compound & space group & case & theory & remark & result & experiment \\
\hline
hexagonal CaPd3Ga2 intermetallic & P6/mmm, hexagonal & - & r²SCAN & - & V/N 17.8 Å³ per atom & - \\
trigonal Ag2PtNi intermetallic & P3m1, trigonal & - & SCAN & - & computed bandgap 0.00 eV & - \\
cubic Cs2SbIBr6 & Fm-3m, cubic & - & HSEsol & - & computed bandgap 0.26 eV & - \\
white tin (Sn) & - & under 1.5 GPa & GFN1-xTB (tight binding) & - & V/N 21.9 Å³ per atom & Sn (I41/amd) at ambient pressure: volume 27.06 Å³/atom (298 K, diffraction) \\
hexagonal TcRh2 intermetallic & P-6m2, hexagonal & - & GGA-PBEsol & - & density 12.30 g cm⁻³; electronic density of states at the Fermi level N(EF) 0.97 per eV per atom & - \\
trigonal Ta3WC2 (tantalum tungsten carbide) & P3m1, trigonal & - & GGA-PBEsol & without LO-TO splitting & highest-frequency Γ mode without LO–TO splitting 677 cm^-1 & - \\
orthorhombic HfZr2N3 (hafnium zirconium nitride) & Immm, orthorhombic & (0 1 0) facet, slab thickness = 6.8 Å & r²SCAN & - & electronic density of states near the Fermi level (within about 0.2 eV) 0.325 states/eV per atom & - \\
AlB2-type YB2 & P6/mmm, hexagonal & [11-20] axis strained uniaxially by +2% & r²SCAN & - & minimum optical phonon frequency ω_min at the Γ point (imaginary modes negative) 350.2 cm^-1; total EPC strength λ 0.424; electron mean free path at 300 K 9.246 nm & - \\
hexagonal NaBaPt2P2 (sodium barium platinum phosphide) & P-6m2, hexagonal & wavelength: 532, thickness: 10 & GGA-PBEsol & - & minimum plasma frequency over polarization directions 1.62 eV; plasma frequency anisotropy ωp,mid/ωp,max along the principal axes 1; power reflection coefficient at 532 nm 59 %; Q_LSP (−ε′/ε″) at 532 nm 1.13; lightness in CIE L*a*b* colour space 81; a* (redness/greenness) -9 & - \\
D022 TaAl3 & - & - & TPSS & doubtful: it includes the strain energy of another functional's geometry & formation enthalpy -0.32 eV atom⁻¹ & formation enthalpy -95.3 kJ/mol (298 K, Knudsen effusion mass spectrometry) \\
monoclinic HfTa2C3 (hafnium tantalum carbide) & C2/m, monoclinic & - & PET-OMat-S (machine-learned potential) & - & minimum optical phonon frequency ω_min at the Γ point (imaginary modes negative) 97.71 cm^-1 & - \\
hexagonal KGaGe (potassium gallium germanide) & P-6m2, hexagonal & - & r²SCAN & - & density 3.60 g cm⁻³; E_coh 2.81 eV atom⁻¹ & - \\
tetragonal NaLi2Sb (sodium lithium antimonide) & I-4m2, tetragonal & - & r²SCAN & - & formation enthalpy -0.67 eV atom⁻¹ & - \\
rhombohedral Ru2Cu5Al5 intermetallic & R3, rhombohedral & ε_biax = -2% in the (0001) plane & AM05 & - & electronic density of states near the Fermi level (within about 0.4 eV) 0.430 states/eV per atom & - \\
monoclinic Zr2I3Br & P21/m, monoclinic & - & r2SCAN with spin-orbit coupling & - & spin splitting at the top of the valence band with the r2SCAN meta-GGA 0.000 meV; r2SCAN-calculated Rashba SOC parameter α of the VB edge 0.00 eV Å; r2SCAN spin splitting at the conduction band minimum 0.000 meV; Rashba parameter at the conduction band minimum (r2SCAN) 0.00 eV Å; ΔE_valley (VBM, r2SCAN) 0.000 meV & - \\
trigonal HfNbCN & P3m1, trigonal & - & SevenNet-l3i5 (machine-learned potential) & - & G_VRH 133.7 GPa; Hill-averaged Young's modulus 348.6 GPa; c11 470.7 GPa; c12 206.1 GPa; c13 195.7 GPa; c33 521.7 GPa & - \\
Mg2Sb & Fm-3m & - & PET-MAD-S 1.6 (machine-learned potential) & - & minimum optical phonon frequency ω_min at the Γ point (imaginary modes negative) 180.1 cm^-1 & - \\
hexagonal Cs3GaTe3 (cesium gallium telluride) & P63/m, hexagonal & - & r²SCAN & - & V/N 56.3 Å³ per atom & - \\
monoclinic SnGeBi4S8 & C2/m, monoclinic & sheet, 1L & rVV10 & - & energy of cleavage 0.36 J m-2 & - \\
tetragonal Pd5AgP (palladium silver phosphide) & P4/mmm, tetragonal & - & r²SCAN & - & planar-surface αs 38 %; Q_LSP (−ε′/ε″) at 633 nm 0.26; power reflection coefficient at 633 nm 57 %; visible light transmission (VLT) at 10 nm film thickness 27 %; difference in %R between polarizations (λ = 633 nm) 10 points; plasma frequency anisotropy ωp,mid/ωp,max along the principal axes 1 & - \\
PbGa2GeS6 & P1 & - & r2SCAN+rVV10 & - & formation enthalpy -0.67 eV atom⁻¹ & - \\
orthorhombic BOF & Pca21, orthorhombic & - & r2SCAN+D4 & - & net magnetic moment μ 0.00 μ_B/atom & - \\
rhombohedral Rb4CdAs2 (rubidium cadmium arsenide) & R-3m, rhombohedral & - & r2SCAN+rVV10 & - & density 3.41 g cm⁻³; energy relative to competing phases -43 meV/atom; E_coh 2.05 eV atom⁻¹ & - \\
rhombohedral CrF3 (chromium fluoride) & R-3c, rhombohedral & - & r2SCAN+U fit to orders & - & spin-wave bandwidth (total-energy mapping method) 6 meV; Curie–Weiss temperature ΘCW from exchange parameters fitted to magnetic orderings -24 K; spin-wave velocity vsw from exchange constants fitted to different magnetic orders 1.8 km s⁻¹; T_N^MF (total-energy mapping) 31 K & Curie-Weiss temperature -124 K \\